Simulation summary

| Formula | Space group | System | Method | Remark | Result | observed |
|---|---|---|---|---|---|---|
| Rh4O3 | P321, trigonal | - | r²SCAN | - | density 9.44 g/cm³; energy above competing phases 104 meV/atom; cohesive energy 4.86 eV/atom; states at Fermi level 0.44 per eV per atom | - |
| SrAl2O4 (strontium aluminate) | P2_1/m, monoclinic | - | r²SCAN | - | energy of formation -3.32 eV per atom | SrAl2O4 (P21): formation enthalpy -2338.9 kJ/mol (298 K) |
| C12H8CoN8 | P-1, triclinic | - | r2SCAN+rVV10 | - | computed band gap 1.40 eV | - |
| Tb2Fe17C | C2/m, monoclinic | (111) face | r²SCAN | - | surface energy 2.10 J/m² | - |
| KEuSiS4 | P21 | - | r²SCAN | - | volume 25.9 Å³ per atom | volume 24.64 Å³/atom (170 K, diffraction) |
| AuAsO3 | C2/m, monoclinic | - | r2SCAN + spin-orbit coupling | The undoped crystal's own electrons and holes change the coefficient by 10 μV/K or more up to 10²⁰ per cm³ at 300 K, up to 10²⁰ at 600 K and up to 10²¹ at 900 K, and the second set's often at heavier doping and lower temperature too. Those values, of which some even have their sign reversed, hang on the overlap, and on giving electrons and holes the same relaxation time. r2SCAN can close a real gap. HSE06 gives these bands a gap of 0.30 eV | undoped Seebeck coefficient (300 K) -1 μV/K; undoped Seebeck coefficient (600 K) -10 μV/K; undoped Seebeck coefficient (900 K) -21 μV/K | - |
| Co4ZnGa3 | P4/mmm | - | r²SCAN | - | elastic constant C33 292.2 GPa; elastic constant C44 131.6 GPa; Poisson's ratio (Hill average) 0.278; longitudinal speed of sound in a polycrystal 6.018 km/s; transverse speed of sound in a polycrystal 3.337 km/s; elastic Debye temperature 490.8 K | - |
| Na2ScRhSi4O12 | P2/c, monoclinic | - | r²SCAN | - | volume 11.0 Å³ per atom | - |
| GaAlTeS2 | Cmc2_1, orthorhombic | - | HSE06+D3(BJ) | - | energy of formation -0.83 eV per atom | - |
| Li2In2TeS3 | C2, monoclinic | - | r2SCAN+rVV10 | - | volume 24.7 Å³ per atom | - |
| W2V2STe7 | P3m1, trigonal | (0001) in-plane biaxial strain of -1% | r2SCAN+rVV10 | - | density of states within about 0.4 eV of the Fermi level 0.206 states/eV per atom; spin polarisation near the Fermi level -11.87 %; largest spin moment on one atom 1.158 μB; energy relative to the unstrained cell 2.644 meV/atom; mean in-plane stress, positive in tension -1.635 GPa | - |
| beta-gallium(III) selenide | Cc, monoclinic | selenium-on-gallium antisite defect (Se_{Ga}), 4a site at (0.03, 0.25, 0.5) | r2SCAN with HSE06 band edges | - | transition level above valence band (0/-1) 0.81 eV; transition level below conduction band (0/-1) 1.30 eV; transition level above valence band (-1/-2) 1.85 eV; transition level below conduction band (-1/-2) 0.26 eV | - |
| Hf2TiZn3 | P4/mmm, tetragonal | - | r²SCAN | - | shear modulus 55.6 GPa; Young's modulus 145 GPa; Poisson ratio 0.31; density 9.89 g/cm³; hydrostatic bulk modulus 125 GPa; universal anisotropy index 2.3 | - |
| trigonal barium disilicide | P-3m1, trigonal | uniaxial strain ε = -2.4% along [11-20] | r²SCAN | - | density of states within about 0.2 eV of the Fermi level 0.282 states/eV per atom; mean Fermi velocity 5.738 10⁵ m/s; Drude plasma energy (mean over directions) 3.391 eV; resistivity times mean free path, ρλ (mean over directions) 28.99 10⁻¹⁶ Ω m²; energy relative to the unstrained cell 4.398 meV/atom; uniaxial stress, positive in tension -2.444 GPa | - |
| La3Pt2CuIn3 | P-62m, hexagonal | (10-10) face, 6.7 Å thick | SevenNet-l3i5 (machine-learned potential) | - | surface energy 0.77 J/m² | - |
| (NH4)2SnF6 | P-3m1, trigonal | - | r2SCAN+rVV10 | - | mean Bader basin volume (N) 14.0 Å³; mean Bader basin volume (H) 2.3 Å³; mean Bader basin volume (Sn) 9.2 Å³; mean Bader basin volume (F) 14.7 Å³ | - |